{"formula": "cubic Li2CdGe(110) slab", "sg": "F-43m", "xc": "r²SCAN", "surface energy [J/m²]": 0.6}
{"formula": "cubic Mn3VO4", "sg": "Pm-3m", "xc": "r2SCAN+U", "largest atomic moment [μB]": 4.23, "magnetisation [T]": 0.00, "lead of parallel spins over the best other order [meV per magnetic atom]": -114}
{"formula": "CoHfF6", "sg": "R-3m", "xc": "r2SCAN+U", "largest atomic moment [μB]": 2.66, "magnetisation [T]": 0.00, "lead of parallel spins over the best other order [meV per magnetic atom]": -1}
{"formula": "hexagonal KLiTe", "sg": "P-6m2", "xc": "DD-RSH-CAM with spin-orbit coupling", "calculated band gap [eV]": 3.5}
{"formula": "TlInSnTe4", "sg": "I222", "xc": "r2SCAN+rVV10", "volume [Å³ per atom]": 37}
{"formula": "orthorhombic ordered WGe0.75Si1.25", "sg": "Amm2", "case": "neutral tungsten vacancy (next to 6 Ge and 4 Si), simulation box of 24 atoms", "xc": "BLYP", "density of states within about 0.4 eV of the Fermi level [states/eV per atom]": 0.236}
{"formula": "orthorhombic MgZnAsF", "sg": "Cmcm", "xc": "r2SCAN+rVV10", "calculated least direct gap [eV]": 0.91}
{"formula": "orthorhombic CaAlF5", "sg": "Pnma", "xc": "r²SCAN", "energy above competing phases [meV/atom]": 6}
{"formula": "tetragonal TiH2", "sg": "I4/mmm", "case": "lattice fixed to that of HfH2", "xc": "GGA-PBEsol", "bulk modulus [GPa]": 63, "experiment": "TiH2 (I4/mmm): bulk modulus 146 GPa (powder, synchrotron X-ray diffraction in a diamond anvil cell to 34 GPa)"}
{"formula": "tetragonal K2MnP", "sg": "P4/nmm", "xc": "r²SCAN", "density [g/cm³]": 1.77, "energy above competing phases [meV/atom]": 39, "cohesive energy [eV/atom]": 2.56, "states at Fermi level [per eV per atom]": 0.43}
{"formula": "tetragonal BaCu2P2", "sg": "I4/mmm", "xc": "r2SCAN+rVV10", "least plasma energy over polarisations [eV]": 3.70, "share of sunlight that a flat surface absorbs [%]": 48, "plasmonic quality −ε1/ε2 at 633 nm": 0.00, "reflectance at 633 nm [%]": 25, "transmittance of daylight through a film 10 nm thick [%]": 67, "contrast of the reflectance between polarisations at 633 nm [points]": 33}
{"formula": "monoclinic SrHf3S6", "sg": "C2/m", "case": "wavelength: 633, thickness: 10", "xc": "GGA-PBEsol", "least plasma energy over polarisations [eV]": 1.10, "width of the clear window above the lowest plasmon [eV]": 0.67, "reflectance at 633 nm [%]": 17, "plasmonic quality −ε1/ε2 at 633 nm": 0.00, "lightness L*": 58, "redness a*": -11}
{"formula": "zinc-blende CdS", "sg": "F-43m", "case": "at 0.5 GPa", "xc": "GGA-PBEsol", "volume [Å³ per atom]": 24, "experiment": "CdS (F-43m) at ambient pressure: volume 24.81 Å³/atom (diffraction)"}
{"formula": "orthorhombic Ta4GeAs3", "sg": "Pmm2", "xc": "r²SCAN", "volume [Å³ per atom]": 17}
{"formula": "KNiH3", "sg": "Pm-3m", "xc": "r2SCAN+rVV10", "density [g/cm³]": 3.48, "energy above competing phases [meV/atom]": 130, "cohesive energy [eV/atom]": 2.69}
{"formula": "Zn2PBr", "sg": "P3m1", "case": "sheet, 3 layers", "xc": "PET-MAD-S 1.6+D3(BJ) (machine-learned potential)", "cleavage energy [J/m²]": 0.3}
{"formula": "2H-WSe2", "sg": "P63/mmc", "xc": "rev-vdW-DF2", "volume [Å³ per atom]": 21, "experiment": "volume 20.26 Å³/atom (diffraction)"}
{"formula": "ceria (CeO2)", "sg": "Fm-3m", "case": "under an applied pressure of 4 GPa", "xc": "GGA-PBEsol", "volume [Å³ per atom]": 13, "experiment": "CeO2 (Fm-3m) at ambient pressure: volume 13.19 Å³/atom (295 K, diffraction)"}
{"formula": "CuInSe2", "sg": "P-4m2", "case": "+3% uniaxial strain along [001]", "xc": "GGA-PBE", "lowest optical phonon at the zone centre (negative if imaginary) [cm⁻¹]": 53.60}
{"formula": "La6Ge2I5Br2", "sg": "C2/m", "xc": "r2SCAN+rVV10, from the Fermi surface", "mean plasma frequency [eV]": 1.76}
{"formula": "InSnF3", "sg": "P-1", "xc": "optB86b-vdW", "density [g/cm³]": 4.86, "energy above competing phases [meV/atom]": 27}
{"formula": "NbRu2Al", "sg": "Fm-3m", "case": "at 6 GPa", "xc": "PET-OMAD-S (machine-learned potential)", "longitudinal speed of sound in a polycrystal [km/s]": 6.753, "transverse speed of sound in a polycrystal [km/s]": 3.754, "elastic Debye temperature [K]": 516.5}
{"formula": "monoclinic CsBa2Pb3F11", "sg": "Cm", "xc": "r²SCAN", "energy of formation [eV per atom]": -3.2}
{"formula": "monoclinic Rb4Cd5O7", "sg": "C2/c", "xc": "r²SCAN", "net moment [μB per atom]": 0.0}
{"formula": "monoclinic SnSSe", "sg": "P21/m", "case": "isolated sheet, 1-layer-thick film", "xc": "PBE+D3(BJ)", "cleavage energy [J/m²]": 0.3}
{"formula": "tetragonal Pr4Ni3O10", "sg": "I4/mmm", "xc": "r²SCAN", "remark": "4f moments left out", "largest atomic moment [μB]": 1.26, "size of the spin polarisation at Fermi level [%]": 25}
{"formula": "rhombohedral ordered Sc0.5In0.5N", "sg": "R-3m", "case": "biaxial ε∥ = +2.4%, (10-10) plane", "xc": "GGA-PBEsol", "volume [Å³ per atom]": 12}
{"formula": "monoclinic BaW2S7", "sg": "C2", "xc": "r2SCAN+rVV10", "density [g/cm³]": 3.67, "energy above competing phases [meV/atom]": 247, "cohesive energy [eV/atom]": 4.89}
{"formula": "tetragonal CsMnO2", "sg": "I-4", "xc": "r2SCAN+U", "net moment [μB per atom]": 1.0}
{"formula": "cubic C", "sg": "Fd-3m", "case": "(001)-plane biaxial strain: +1.6%, cell clamped out of plane", "xc": "GFN1-xTB (tight binding)", "calculated smallest direct gap [eV]": 5.580, "experiment": "unstrained C (Fd-3m): smallest direct gap 7.3 eV (ultraviolet reflectance with Kramers-Kronig analysis)"}
{"formula": "Zr2Ti3Sb4Te", "sg": "P-3m1", "xc": "r²SCAN", "density [g/cm³]": 6.72, "cohesive energy [eV/atom]": 4.46, "states at Fermi level [per eV per atom]": 0.75}
{"formula": "tetragonal Li2BaCl4", "sg": "I-42m", "case": "compare: mixture", "xc": "GGA-PBE", "volume in PBE [Å³ per atom]": 26.05, "formation energy in PBE [eV per atom]": -2.050}